Calculated properties

CsI3O2 in R-3m; r²SCAN+rVV10; ΔH$_{f}$: -0.65 eV per atom
tetragonal Cs$_{2}$MoCl$_{4}$ in P4/mmm, tetragonal; r²SCAN+U+rVV10; ΔH$_{f}$: -1.77 eV per atom
cubic titanium monohydride in Fm-3m, cubic; GGA-PBE; ΔH$_{f}$: -0.32 eV per atom
LiMgPtP in F-43m; r²SCAN; ΔH$_{f}$: -0.61 eV per atom
CaRh6P4 in P-6m2; r²SCAN; ΔH$_{f}$: -0.92 eV per atom
trigonal Al$_{4}$TeSe$_{2}$S in P3m1, trigonal; LDA; ΔH$_{f}$: -0.62 eV per atom
monoclinic ThTi$_{2}$N$_{4}$ in P2/c, monoclinic; r²SCAN; ΔH$_{f}$: -1.71 eV per atom
rhombohedral MgCr$_{2}$TiO$_{6}$ in R3, rhombohedral; r²SCAN+U; ΔH$_{f}$: -2.79 eV per atom
SmRuGe in Pnma; r²SCAN; ΔH$_{f}$: -0.72 eV per atom
tetragonal CuRhAl$_{2}$ in P4/mmm, tetragonal; MACE-MPA-0 (machine-learned potential); ΔH$_{f}$: -0.67 eV per atom
tetragonal tin monosulfide in P4$_{2}$/mmc, tetragonal; SCAN; ΔH$_{f}$: -0.12 eV per atom; vs measured: SnS (Pnma): formation enthalpy -100 kJ/mol (298 K)
orthorhombic RbLiS in Pnma, orthorhombic; r²SCAN; ΔH$_{f}$: -1.37 eV per atom
tetragonal RbRh$_{2}$P$_{2}$ in P4/nmm, tetragonal; r²SCAN+rVV10; ΔH$_{f}$: -0.55 eV per atom
wurtzite indium phosphide; r²SCAN+rVV10; ΔH$_{f}$: -0.35 eV per atom; vs measured: InP (F-43m): formation enthalpy -75 kJ/mol (298 K, thermochemical tables)
CuPt-ordered In$_{2}$PAs; PET-OMAD-S (machine-learned potential); ΔH$_{f}$: -0.20 eV per atom
orthorhombic SnW$_{3}$O$_{9}$ in Cmcm, orthorhombic; r²SCAN; ΔH$_{f}$: -2.09 eV per atom